Computed values

With DFT-HSE06, we obtain for tetragonal Ag2HgGeS4 [I-42m, tetragonal] ((001) in-plane biaxial strain of -3%, no out-of-plane cell relaxation) a calculated band-gap energy of 1.4 eV.

With DFT-r2SCAN, we obtain for the interface between CaGe and Cd2SeTe(110) an areal energy density of the interface of -1.12 J/m2.

Calculations on monoclinic Tl2Cu2ZrTiTe6 [C2/m, monoclinic] with DFT-PBEsol yield a calculated density of 7.64 g/cm^3, an energy above the lowest-energy combination of other phases of 12 meV per atom and a density of states at the Fermi level of 0.15 per eV per atom.

With DD-RSH-CAM, we obtain for a Li-for-Ca substitution in orthorhombic CaB4S7 [Pmn21, orthorhombic] (remark: further charges may be stable) a (0/+) CTL above the VBM of 0.23 eV, a (0/+) CTL below the CBM of 3.95 eV, a (−/0) CTL above the VBM of 0.64 eV and a (−/0) CTL below the CBM of 3.54 eV.

With r2SCAN+rVV10, we obtain for hexagonal BaGeAs [P-6m2, hexagonal] an average volume per atom of 29 Å³/atom.

Calculations on cubic ordered Ta0.5Nb0.5Mn [Fm-3m, cubic] with DFT-r2SCAN yield an optical dielectric constant (real part, 633 nm) of 22 and an imaginary part of the relative permittivity at 633 nm of 40.

Calculations on MoTiSn2Se8 [C2/m] with PET-OMat-S (machine-learned potential) (remark: without LO-TO splitting) yield a highest phonon wavenumber at q = 0 (without LO–TO splitting) of 255 1/cm.

With r2SCAN+rVV10, we obtain for the (121) surface of Sr4Te3S [P2/c] (ending in Sr over Sr2Te3S, from the bulk band edges) a surface EA of 2.5 eV.

Calculations on tetragonal ZrVRu2 [P4/mmm, tetragonal] with PET-OMat-S (machine-learned potential) yield a C44 of 46.72 GPa, a Poisson's ratio (Hill) of 0.368, an aggregate compressional wave velocity VP of 5.454 km s⁻¹, a S-wave velocity of the polycrystalline material of 2.496 km s⁻¹ and a Debye temperature (elastic) of 335.3 K.

With DFT-r2SCAN, we obtain for cubic Ca4Os6O19 [I23, cubic] a shear modulus μ of 50 GPa and a Young's modulus E of 133 GPa.

With DFT-r2SCAN, we obtain for Al2Rh2Ni3Ag [P-4m2] (remark: doubtful: it includes the strain energy of another functional's geometry) an excess enthalpy over a mechanical mixture of P-4m2 Al4Ni3Ag and P-4m2 Rh4Ni3Ag of -262.2 meV per atom.

Calculations on orthorhombic Mg2Re4Si5 [Ibam, orthorhombic] with DFT-r2SCAN yield a bulk modulus of 216 GPa.

With r2SCAN+rVV10, we obtain for LaLuO3(100)/cubic CdS(110) a work of separation W_sep of 1.17 J/m2, a minimum atom–atom distance between film and substrate of 2.18 Å and a dipole potential step across the interface of -0.949 eV.

With r2SCAN+rVV10, we obtain for RuAl(110)/Bi2O2Te(103) a minimum atom–atom distance between film and substrate of 1.80 Å and a dipole potential step across the interface of 0.577 eV.

Calculations on cubic Sc2N [Fd-3m, cubic] with r2SCAN+rVV10, from the optical spectrum yield a Drude plasma energy ħω_p of 3.04 eV.

Calculations on trigonal Ba3P6O6N8 [P-3, trigonal] (T = 300 K) with DFT-r2SCAN yield a wavenumber below which modes carry 50% of the heat in a polycrystal with 100 nm grains of 91 1/cm and a wavenumber below which modes carry 90% of the heat in a polycrystal with 100 nm grains of 519 1/cm.

With DFT-r2SCAN, we obtain for the (010) surface of Ti3SiN [Cmcm] (ending in Si over 2 Ti) a workfunction of 4.8 eV.

With DFT-r2SCAN, we obtain for trigonal Co2AlSi2 [P-3m1, trigonal] a dω/dP of the highest-frequency phonon of 3.7 cm-1/GPa, a Gruneisen parameter of the highest phonon mode of 1.62, a smallest Gruneisen parameter of phonon modes at 50 cm-1 and above of 1.32 and a bulk modulus (K) of 195 GPa.

Calculations on monoclinic KNb8O14 [C2/m, monoclinic] with DFT-r2SCAN yield an E_form of -2.7 eV per atom.

Calculations on orthorhombic silica (SiO2) [Fdd2, orthorhombic] with DFT-r2SCAN yield a hydrostatic piezoelectric strain constant of 0.8 pC/N, a minimum principal strain per unit electric field along the polar axis of -0.5 pC/N, a maximum shear-mode piezoelectric charge coefficient of 3.9 pC/N and a maximum thickness-shear electromechanical coupling coefficient k² of 1.5 %.

Calculations on an O-site vacancy in trigonal YAlTeO6 [P-31c, trigonal] with r2SCAN with HSE06 band edges (remark: further charges may be stable) yield a zero-phonon line for electron capture in charge state +1 of 3.21 eV, a Franck-Condon shift dFC for capture of an electron by a center of charge +1 of 1.34 eV, an average vibrational quantum for electron capture by a centre of charge +1 of 65 meV, a S (Huang–Rhys, lower bound) for e⁻ capture at q = +1 of 20.7, a classical activation energy for non-radiative electron capture by a centre of charge +1 of 0.65 eV and a peak emission energy Eem for electron capture at charge +1 (if radiative) of 1.87 eV.

With r2SCAN+SOC, we obtain for tetragonal VCrCo [P4/nmm, tetragonal] a local orbital moment on V for spin quantisation along the c axis of -0.013 μB, a local orbital moment on Co for spin quantisation along the c axis of 0.060 μB, an orbital magnetic moment of vanadium with spins along the a axis of -0.013 μB and an orbital magnetic moment of cobalt with spins along the a axis of 0.064 μB.

With DFT-r2SCAN, we obtain for orthorhombic ordered Sc0.2Al0.8N [Immm, orthorhombic] a lattice parameter along the a axis of 2.912 Å, a b of 4.200 Å, a cell parameter along the c axis of 14.61 Å, a calculated density of 4.144 g/cm^3, an average nearest-neighbour interatomic distance of 2.023 Å and a shortest Al nearest-neighbour distance of 1.988 Å.

With r2SCAN+rVV10 with HSE06 band edges, we obtain for Ni(111) on a LaOBr(001) substrate an Ec − EF at the interface of 1.35 eV.

With DFT-r2SCAN, we obtain for KBrO4 [Pnma] a calculated smallest direct band-gap energy Eg,dir of 4.27 eV.

With r2SCAN+rVV10 shifted to the HSE06 gap, we obtain for trigonal CsLiTiCl6 [P312, trigonal] a refractive index at 589 nm (E ⊥ c) of 1.86 and a refractive index nc at 589 nm of 1.85.

Calculations on tetragonal Sr2NiIr3Sb4 [P-4m2, tetragonal] with DFT-r2SCAN yield a density of states at the Fermi level with spin-orbit coupling of 0.53 per eV per atom.

Calculations on the (100) surface of Ca2Rh2Ga3Sn [Cm] (ending in Ca over 2 Ga) with DFT-r2SCAN yield a workfunction of 2.5 eV.

With DFT-r2SCAN, we obtain for the (10-10) surface of La3Ga5SnO14 [P321] (ending in O over GaO, from the bulk band edges) a surface ionization energy of 7.0 eV.

With DFT-r2SCAN, we obtain for the (001) face of orthorhombic Ru4Si3 [Pnma, orthorhombic] (top layer RuSi, then RuSi and Ru) a direction-averaged surface stress (tensile positive) of 2.5 N/m.

With DFT-HSE06, we obtain for rorisite (CaClF) [P4/nmm] an electronic dielectric constant of 2.82, a refr. index of 1.68, a refractive index anisotropy (Δn) of 0.030, a sub-bandgap reflectance of 0.064 and an αe of 4.63 Å³ per formula unit. In experiments on CaClF (P4/nmm), the refractive index is 1.635 (at 589 nm, along c).

Calculations on trigonal CrAm6Si2S14 [P3, trigonal] with DFT-r2SCAN yield a 3d orbital population per Cr atom (occupied states) of 4.7, a chromium 3d band centre (filled states only, Fermi level at zero) of -2.41 eV, a 6d orbital population per Am atom (occupied states) of 1.9, a 5f orbital population per Am atom (occupied states) of 6.5, an americium 5f band centre (filled states only, Fermi level at zero) of -0.79 eV and a 3p orbital population per Si atom (occupied states) of 2.1.